We ran HSE06 hybrid DFT on AgZn2AlS4 (silver zinc aluminum sulfide) (space group I-42m, no. 121) and found that its calculated smallest direct gap is 3.09 eV and its calculated fundamental gap including spin–orbit effects is 3.09 eV.

When Hg2GeTe4 (space group I-4, no. 82) (elements: metals) is calculated with r2SCAN+rVV10, the lowest formation energy of an AB + BA antisite defect pair is 0.96 eV.

When a Br_Se center in sodium triselenide (Na2Se3) (space group Pnma, no. 62) (crystallographic site 4c, frac. coords. [0.02, 0.25, 0.65]) is calculated with HSE06 hybrid DFT (remark: further charges may be stable), the (+1/-1) defect level above the top of the valence band is 0.53 eV and the (+1/-1) defect level below the bottom of the conduction band is 0.87 eV.

When ordered AuBr0.5I0.5 (space group P-421m, no. 113) (uniaxially strained by +1% along [110]) is calculated with evGW0@r2SCAN, the calculated direct gap Eg,dir is 2.761 eV.

We ran r2SCAN shifted to the HSE06 gap + SOC on Sr2AcPaSb4 (strontium actinium protactinium antimonide) (space group P2/m, no. 10) and found that its long-wavelength index of refraction is 3.91, its high-frequency dielectric constant is 15.3, its optical constant n at 589 nm is 3.11, its optical anisotropy Δn in the long-wavelength limit is 0.391, its Δn(589 nm) is 0.331 and its direct optical absorption onset E_onset at 1 μm⁻¹ is 0.51 eV.

When C11H15BO3 (space group P-1) is calculated with r2SCAN+rVV10, the average electron effective mass is 4.00 mₑ.

When the (001) surface of Ti-Nb-Sn compound Ti2NbSn (space group Cmcm, no. 63) is calculated with r2SCAN meta-GGA, the E_surf is 1.86 J/m^2.

When the Y-Ag-Al compound Y3Ag2Al4 (space group C2/m, no. 12) is calculated with r2SCAN meta-GGA, the maximum ρλ over the transport axes is 30.4 ×10⁻¹⁶ Ω m².

When Hg6Se4TeS (space group C222, no. 21) is calculated with Stillinger-Weber (force field), the mean atomic volume is 28.5 Å^3/atom.

We ran HSE06 hybrid DFT on Li4TaNb3O12 (lithium tantalum niobium oxide) (space group R3, no. 146) and found that its calculated energy gap is 5.04 eV. Experiment gives LiNb0.75Ta0.25O3 (alloy, R3c) a band gap of 4.1 eV (diffuse reflectance).

We ran PBEsol+DMFT on the Mn-Fe-Pt-Pd compound Mn2FePtPd2 (space group P4mm, no. 99) (uniaxially strained by +3% along [110]) (remark: not the ground state) and found that its calculated energy gap is 0.00 eV.

When the (103) surface of V-Mn-Ru compound V3Mn2Ru (space group P4/mmm, no. 123) (V3Mn2Ru-terminated, with V3Mn2Ru beneath) is calculated with r2SCAN meta-GGA, the work function Φ is 4.55 eV.